Computed values

Formula	Symmetry	System	expt.	Theory	Remark	Result
C16H24Cl4N2Pd	C2	-	-	r2SCAN+rVV10 shifted to the HSE06 gap	-	direct absorption edge (α = 1 μm⁻¹) 4.54 eV; theoretical optical absorption onset relative to E_g 1.08 eV; direct absorption edge (α = 10 μm⁻¹) 5.00 eV; α_direct at λ = 589 nm 0.00 per μm; ideal solar cell efficiency for a 0.5 μm thick absorber with direct absorption only 0.3 %
Pt3Li3O8	R-3m	-	-	DFT-HSE06	-	maximum absolute site-projected moment within Pt spheres 0.13 Bohr magnetons
Ir on a Si(100) substrate	-	-	-	DFT-r2SCAN	-	interfacial energy γ -1.72 J m⁻²
Ta4Mo3Fe	Pmmm	-	-	DFT-r2SCAN	-	ρ_calc 13.75 g/cm³; energy above the convex hull of competing phases 29 meV/atom; cohesive energy E_c 6.82 eV per atom; DOS at the Fermi level 0.53 per eV per atom
BaHfSb2	R-3m	-	-	r2SCAN+rVV10	-	single-crystal elastic constant C11 91.5 GPa; single-crystal elastic constant C12 27.3 GPa; single-crystal elastic constant C13 43.1 GPa; single-crystal elastic constant C33 96.0 GPa; single-crystal elastic constant C44 46.9 GPa; single-crystal elastic constant C14 21.9 GPa
MoLiRbO4	Cc	-	-	DFT-r2SCAN	signs depend on the cell's orientation	piezoelectric constant d31 -3.1 pC/N; piezoelectric constant d32 -8.0 pC/N; piezoelectric constant d33 10.9 pC/N; piezoelectric constant d35 8.9 pC/N
Ga3Co2Eu	Cmcm	-	-	DFT-r2SCAN	-	Co quadrupolar coupling constant C_Q (absolute value) 12.4 MHz; highest ν_NQR(Co) 2.55 MHz
Ga5InSe5S	Cm	freestanding sheet, 2 layers	-	r2SCAN+D3(BJ)	-	cleaving energy 0.28 J m⁻²
Mn5Zn4Te3O18	C2/c	-	-	r2SCAN+U	-	net spin moment 0.00 μ_B/atom
Ga2V3C	P4_132	-	-	DFT-r2SCAN	-	mean net atomic charge of V from Bader analysis 0.98 e; mean net atomic charge of Ga from Bader analysis -0.57 e; mean net atomic charge of C from Bader analysis -1.82 e
Al6PtPd5	Immm	-	-	DFT-r2SCAN	-	reflectivity (450 nm) 30 %; reflectivity (550 nm) 34 %; reflectivity (633 nm) 86 %; reflectivity (650 nm) 89 %
MnCs4SbCl12	P4/mmm	-	-	r2SCAN+U+rVV10	-	Cs 5p orbital occupancy per atom 6.0; DOS-weighted average of E − E_VBM over occupied Cs 5p states -7.08 eV; Mn 3d orbital occupancy per atom 5.0; DOS-weighted average of E − E_VBM over occupied Mn 3d states -3.92 eV; Sb 5s orbital occupancy per atom 0.9; DOS-weighted average of E − E_VBM over occupied Sb 5s states -10.09 eV
ZnCu2I4	I-42m	+1% uniaxial strain along [100]	ZnCu2I4 (I-42m): band gap 3.1 eV (film, optical absorption)	evGW@r2SCAN	-	theoretical E_g (direct) 3.478 eV
SnAlAg	P2_1/m	-	-	DFT-r2SCAN	-	volume per atom 20.3 Å3/atom
ZnMnAsO6	P-31c	at 600 K	-	r2SCAN+U	-	frequency below which phonons contribute 50% of κ_L 80 cm^-1; frequency below which phonons contribute 90% of κ_L 275 cm^-1
tavorite-type LiFeSO4F	-	-	-	r2SCAN+U	-	mean on-site force constant Φ_ii of Li 59 N/m; mean on-site force constant Φ_ii of Fe 174 N/m; mean on-site force constant Φ_ii of S 1233 N/m; mean on-site force constant Φ_ii of O 361 N/m; mean on-site force constant Φ_ii of F 111 N/m
KNa11Rh6F36	P321	-	-	DFT-r2SCAN	-	heat of formation -2.37 eV per atom
Ni3Fr2S4	Fmmm	-	-	r2SCAN+rVV10	-	electron effective mass along the a axis 0.69 m0; m_e*[010] 1.4 m0; electron effective mass along [001] 2.7 m0
EuPtGe	P213	-	-	DFT-r2SCAN	-	reflectivity (450 nm) 48 %; reflectivity (550 nm) 47 %; reflectivity (633 nm) 51 %; reflectivity (650 nm) 50 %
Y4AlSbS9	Aea2	-	-	DFT-r2SCAN	-	mean net atomic charge of Y from Bader analysis 2.05 e; mean net atomic charge of Al from Bader analysis 2.35 e; mean net atomic charge of Sb from Bader analysis 1.24 e; mean net atomic charge of S from Bader analysis -1.31 e
BaZr0.5Nb0.5O3	Pm-3m	disordered solid solution	-	DFT-r2SCAN	-	mean absolute spin magnetic moment within Nb atomic spheres 0.17 Bohr magnetons
EuLiSb	Pnma	(101) face, outermost layer Li, subsurface Sb	-	r2SCAN+rVV10	-	surface energy γ 0.89 J m⁻²
VS3	P2_1/m	at 300 K	-	r2SCAN+rVV10	-	median v_g of heat-carrying phonons along the κ_max direction 2.9 km/s; median heat-carrier lifetime in the most thermally conductive direction 7.4 ps
ReRh	Pbcm	-	-	DFT-r2SCAN	-	net spin moment 0.00 μ_B/atom
Pt3Mg2Sc	P4/mmm	-	-	DFT-r2SCAN	-	N(E_F) with SOC 0.28 per eV per atom; atomization energy per atom with SOC 4.83 eV per atom
C6H10N2S2	C2/c	-	-	r2SCAN+rVV10	-	theoretical E_g (direct) 2.01 eV
IrCr3N	Pm-3m	-	-	DFT-r2SCAN	-	reflectivity (450 nm) 57 %; reflectivity (550 nm) 57 %; reflectivity (633 nm) 53 %; reflectivity (650 nm) 53 %
MnOs3	P63/mmc	j: 0.95, double counting: fixed, bands: r2scan, kelvin: 600	-	r2SCAN+DMFT at 600 K with J = 0.95 eV and a fixed double counting	-	percentage of magnetic-ion-derived states at the poorer edge of the DMFT gap E_g, reported as 0 if E_g is zero or set by a wide band 0.00 %
PdFr2Te2	Immm	-	-	r2SCAN+rVV10	-	energy above hull (E_hull) 0.0 meV/atom; ρ_calc 6.84 g/cm³; formation energy with SOC -0.922 eV per atom
UNi2B2C	I4/mmm	-	-	DFT-r2SCAN	-	C_abs/V of a small sphere in water (400–700 nm) 17 μm²/μm³; C_abs/V of a small sphere in water (700–1350 nm) 5.4 μm²/μm³
MnWV2	F-43m	-	-	DFT-r2SCAN	-	real dielectric function ε_1(633 nm) 3.9; ε″(633 nm) 41
Rb6Au2H3Br	C2/m	-	-	r2SCAN+rVV10 shifted to the HSE06 gap	-	theoretical optical absorption onset relative to E_g 0.49 eV; direct absorption edge (α = 10 μm⁻¹) 2.23 eV; α_direct at λ = 589 nm 0.23 per μm; ideal solar cell efficiency for a 0.5 μm thick absorber with direct absorption only 15.9 %